Computed values

Q: What does r²SCAN give for ThCo2As2 in P4/nmm?
A: The theoretical band gap with spin-orbit coupling is 0.00 eV.

Task: estimate the r2SCAN+rVV10 shifted to the HSE06 gap result for C4H12O10Sr in P-1, #2.
Answer: refractive index at long wavelengths 1.55, electronic permittivity 2.39, refractive index at 589 nm 1.56, birefringence at long wavelengths 0.114, birefringence at 589 nm 0.120 and Abbe number 65

Task: estimate the HSE06+BSE result for PbC2N2S2 in P-1, #2.
Answer: binding energy of the lowest direct exciton 0.758 eV, energy of the lowest bright exciton 3.286 eV and refractive index at 589 nm with excitons 2.548

Task: estimate the HSE06+SOC result for electrons in lanthanum fluoroselenide (LaSeF) in P-6m2, #187.
Answer: Seebeck coefficient at 600 K (doping 1e+18 per cm³) -450 μV/K, Seebeck coefficient at 600 K (doping 1e+19 per cm³) -257 μV/K and Seebeck coefficient at 600 K (doping 1e+20 per cm³) -97 μV/K

Q: What does r²SCAN give for SrRhSn2 in Cmcm, #63?
A: The mean interband ε2 from 800 to 2500 nm is 24.

Task: estimate the GGA-PBEsol result for MoReN in P63mc, #186.
Answer: net moment 0.00 μB/atom

Task: estimate the r²SCAN result for distrontium stannate (Sr2SnO4) in P42/ncm, #138 (remark: no self-trapped carrier was found).
Answer: electron self-trapping energy 0.00 eV

Q: What does r2SCAN+rVV10 give for SrSe2 in I4/mcm, #140 (at 300 K)?
A: The frequency below which heat is carried in 100 nm grains (50%) is 70 cm-1 and the frequency below which heat is carried in 100 nm grains (90%) is 122 cm-1.

Task: estimate the r²SCAN result for WMnRhIr in Pmmm, #47.
Answer: field gradient Vzz (Mn) 1.58 ×10²¹ V/m², quadrupole coupling size (Mn) 12.6 MHz and highest NQR line (Mn) 3.78 MHz

Q: What does r²SCAN give for RbYBe2F8 in C2/m, #12?
A: The energy above hull is 68 meV/atom, the cohesive energy is 5.35 eV/atom and the density is 2.95 g/cm³.

Task: estimate the rSCAN result for epsilon-Ti2N in P42/mnm (remark: doubtful: it includes the strain energy of another functional's geometry).
Answer: energy of formation -1.50 eV/atom
Experiment gives it a formation enthalpy of -397.4 kJ/mol (handbook value quoted as experimental).

Q: What does r2SCAN+U give for the (112) face of bismuth nickel oxide (BiNiO3) in P-1, #2 (terminated by O over O and 2 O)?
A: The outer atoms move out from slab middle (O) is -0.31 Å.

Task: estimate the SCAN+rVV10 result for W substituting for Pt in L12 PtNi3 in Pm-3m, #221 (1 in 8).
Answer: density of states within about 0.4 eV of the Fermi level 0.952 states/eV per atom, spin polarisation near the Fermi level -51.20 %, net spin moment of the cell 20.06 μB and largest spin moment on one atom 0.922 μB

Q: What does r2SCAN+rVV10 shifted to the HSE06 gap give for Rb4InI5 in I4?
A: The onset of direct absorption at 1 per μm is 3.51 eV, the theoretical onset above band gap is 0.01 eV, the onset of direct absorption at 10 per μm is 3.51 eV, the direct absorption at 589 nm is 0.00 per μm and the efficiency of an ideal solar cell 0.5 μm thick by direct absorption is 1.2 %.

Task: estimate the r2SCAN+U result for the (001) face of HfVO4 in C2/m, #12 (terminated by O over O and HfV, from the bulk band edges).
Answer: surface electron affinity 4.47 eV

Task: estimate the HSE result for Ni5GeAl in P4/mmm (remark: doubtful: it relaxed to a cell whose proportions differ from the given one's by over 8%).
Answer: lowest optical phonon at the zone centre (negative if imaginary) 95.71 cm⁻¹